formula  space group  system  functional  remark  atomic volume [Å3/atom]  expt.
C₆H₁₂CuN₆O₁₀  P1̄, #2  -  r2SCAN+rVV10  -  9  volume = 9.22 Å³/atom (120 K, diffraction)
GaAlBP₃  Cm, #8  -  PBEsol  -  17  -
V6CoIr5  C2/m  -  r2SCAN  -  13  -
YIrAs  P6̄2m, #189  -  r2SCAN  -  18  -
RbAgCoCl₆  C2, #5  -  r2SCAN+U+rVV10  -  28  -
ZnVF₅  P2₁/c, #14  -  r2SCAN+U  -  12  -
Sc₂SeS₂  Pm, #6  -  PBEsol  -  22  -
Zn₄NiAu  P4/mmm, #123  -  PBEsol  -  13  -
Cu5AgAu4  P4/mmm  -  r2SCAN  -  15  -
Pb₂V₂O₅(SeO₃)₂  P1̄, #2  -  HSEsol  -  14  volume = 14.04 Å³/atom (293 K, diffraction)
Cs4AgAuSb2  C2/m  -  r2SCAN+rVV10  -  41  -
Cd4AlPTe4  P21  -  r2SCAN+rVV10  -  32  -
SrLaPd₄In₂  P6̄m2, #187  -  r2SCAN  -  23  -
CuSn₃O₄  I4mm, #107  -  rVV10  not the ground state  18  -
AgMnInS₃  P1, #1  -1% (001) biaxial strain  Hartree-Fock  -  27  -
VMoIr₆  Fm3̄m, #225  -  PBEsol  -  14  -